Calculations on Ag2SiTe3 (space group P21/c) with r2SCAN+rVV10 yield a modulus of rigidity of 13.7 GPa, a Young's modulus of 36.3 GPa, a Poisson's ratio of 0.33, a density of 6.05 g/cm^3, a B of 34.8 GPa and a Ranganathan–Ostoja-Starzewski anisotropy index of 0.57.

With r2SCAN+rVV10 shifted to the HSE06 gap, we obtain for C21H30AuF6Sb (space group R3) a n∞ of 1.69, an ε∞ of 2.86, a refractive index n (λ = 589 nm) of 1.72, a long-wavelength birefringence of 0.096, a double refraction for 589 nm light of 0.110 and an Abbe number of 41.

Calculations on Nb2ZnRa3O9 (space group P-3m1) with DFT (r2SCAN) yield an average volume per atom of 14.3 Å³ per atom.

Calculations on neptunium diselenide (space group P4/nmm) with DFT (r2SCAN) yield an average volume per atom of 24.1 Å³ per atom.

Calculations on AuPt (space group P-3m1) with DFT (r2SCAN) yield an E_f of 0.05 eV per atom.

With DFT-PBEsol, we obtain for ZnCa3N2O (space group P4/mmm) a conduction-band effective mass of 1.02 m₀.

With DFT (LDA), we obtain for Bi4ScSe7 (space group P-3m1) (remark: doubtful: it includes the strain energy of another functional's geometry) an E_f of -0.55 eV per atom.

Calculations on C16H12CdN6O4 (space group C2/c) with r2SCAN+rVV10 yield a density of 2.01 g/cm^3.

With r2SCAN + spin-orbit coupling, we obtain for electrons in 6R-PbI2 (space group R-3m) a Seebeck coefficient S at T = 300 K and doping concentration 1e+18 cm⁻³ of -458 uV/K, a Seebeck coefficient S at T = 300 K and doping concentration 1e+19 cm⁻³ of -266 uV/K, a Seebeck coefficient S at T = 300 K and doping concentration 1e+20 cm⁻³ of -108 uV/K and a Seebeck coefficient S at T = 300 K and doping concentration 1e+21 cm⁻³ of -17 uV/K.

Calculations on the (100) surface plane of AgAu8Pd2 (space group C2/m) (14.0-Å-thick slab) with DFT-PBEsol yield a work function of 4.96 eV.

With DFT (r2SCAN), we obtain for SnRh2Hf2 (space group P4/mbm) a tin electric field gradient (Vzz) of 8.75 ×10²¹ V/m² and an EFG asymmetry (Sn) of 0.00.

Calculations on ZnZr6N (space group P-1) with DFT (r2SCAN) yield an average volume per atom of 19.7 Å³ per atom.

With DFT (r2SCAN), we obtain for In3Ag2La2 (space group Cmcm) a La 5d partial density of states at the Fermi level per eV per La atom of 1.18, a La 4f partial density of states at the Fermi level per eV per La atom of 0.11, an Ag 4d partial density of states at the Fermi level per eV per Ag atom of 0.12, an In 5s partial density of states at the Fermi level per eV per In atom of 0.033 and an In 5p partial density of states at the Fermi level per eV per In atom of 0.95.

With r2SCAN+U and HSE06, we obtain for In2Co2O7 (space group I41/amd) a highest longitudinal-optic (LO) polar mode frequency of 724 cm-1.

Calculations on monoclinic barium carbonate (space group P21/m) with DFT (r2SCAN) yield a barium electric field gradient (Vzz) of 4.99 ×10²¹ V/m², an EFG asymmetry (Ba) of 0.78, an abs(CQ) for Ba of 28.5 MHz, a highest Ba NQR frequency of 15.6 MHz, a carbon electric field gradient (Vzz) of 3.02 ×10²¹ V/m² and an EFG asymmetry (C) of 0.02. Experiment gives BaCO3 (Pnma) a field gradient asymmetry of 0.33 (for Ba, by nuclear magnetic resonance) and a quadrupole coupling of 17.4 MHz (for Ba, for ¹³⁷Ba, by nuclear magnetic resonance).

With hybrid DFT (HSE06), we obtain for FeS2O8 (space group R3) a calculated direct gap Eg^dir of 0.78 eV.

Calculations on the (100) surface plane of L12 Pt3Y (space group Pm-3m) (outermost layer a half-occupied layer of Pt, subsurface YPt) with DFT (r2SCAN) yield a surface formation energy of 2.02 J m⁻².

With DFT (r2SCAN), we obtain for Zn2BaSi2 (space group I4/mmm) a ρa(300 K) of 20 μΩ cm and a ρc(300 K) of 32 μΩ cm.

Calculations on the point defect Li_i in yttrium carbodiimide (space group R-3c) (chemical potentials set by the host's decomposition products) with r2SCAN with HSE06 band edges (remark: further charges may be stable) yield a formation energy in the +1 charge state with the Fermi level at the valence band maximum of -2.51 eV.

Calculations on ScCl (space group R-3m) with DFT (r2SCAN) yield an average volume per atom of 23.8 Å³ per atom.

Calculations on Sr2LaAu (space group Amm2) with DFT (r2SCAN) yield a calculated Eg (with SOC) of 0.00 eV.

Calculations on barium antimonate (space group P4/mmm) ((001) plane strained biaxially by +2%, remaining dimensions unchanged) with DFT (r2SCAN) yield a softest optical mode frequency at q = 0 (negative if unstable) of 118.0 cm-1.

Calculations on the PtO2/SnS2 vdW heterojunction with r2SCAN+rVV10 yield an adhesion energy of 15.1 meV/Å², an interlayer spacing of 2.98 angstrom and an interfacial dipole of 0.113 eV.

Calculations on NbFeSe2 (space group P21/c) with r2SCAN+rVV10 yield a modulus of rigidity of 20.6 GPa, a Young's modulus of 53.0 GPa, a Poisson's ratio of 0.29, a density of 6.28 g/cm^3, a B of 34.2 GPa and a Ranganathan–Ostoja-Starzewski anisotropy index of 14.

Calculations on Ga3Cu2 (space group P-3m1) (+2.25% [0001] uniaxial strain) with DFT-PBEsol yield a softest optical mode frequency at q = 0 (negative if unstable) of 89.47 cm-1.

Calculations on ordered ZnTe0.2Se0.8 (space group I-4) with r2SCAN+rVV10 yield a K0 of 64 GPa.

Calculations on DySbTe3 (space group R3m) with rev-vdW-DF2 yield an average volume per atom of 33.1 Å³ per atom.

With DFT (r2SCAN), we obtain for ZrY2As3 (space group I4/mmm) an E_f of -1.61 eV per atom.

Calculations on In on Sc's site in Cu2ScInO4 (space group P-3m1) (in the growth that favours it most) with r2SCAN with HSE06 band edges yield a formation energy in the 0 charge state with the Fermi level at the valence band maximum of 0.28 eV.

Calculations on Ti3V3Pt2 (space group Pmm2) with DFT (r2SCAN) yield a modulus of rigidity of 98.4 GPa, a Young's modulus of 251 GPa, a Poisson's ratio of 0.28, a density of 9.67 g/cm^3, a B of 186 GPa and a Ranganathan–Ostoja-Starzewski anisotropy index of 0.09.

With r2SCAN+rVV10, we obtain for amorphous Zn67Ge25Ga8 oxide (remark: a learned potential made the glass) a vibrational specific heat (harmonic, T = 100 K) of 0.234 J/g·K, a vibrational specific heat (harmonic, T = 150 K) of 0.330 J/g·K, a vibrational specific heat (harmonic, T = 200 K) of 0.402 J/g·K, a vibrational specific heat (harmonic, T = 250 K) of 0.456 J/g·K, a vibrational specific heat (harmonic, T = 300 K) of 0.497 J/g·K and a vibrational specific heat (harmonic, T = 400 K) of 0.549 J/g·K.

With r2SCAN + spin-orbit coupling, we obtain for holes in BaSr5O6 (space group C2/m) a Seebeck coefficient S at T = 900 K and doping concentration 1e+18 cm⁻³ of 833 uV/K, a Seebeck coefficient S at T = 900 K and doping concentration 1e+19 cm⁻³ of 635 uV/K, a Seebeck coefficient S at T = 900 K and doping concentration 1e+20 cm⁻³ of 436 uV/K and a Seebeck coefficient S at T = 900 K and doping concentration 1e+21 cm⁻³ of 241 uV/K.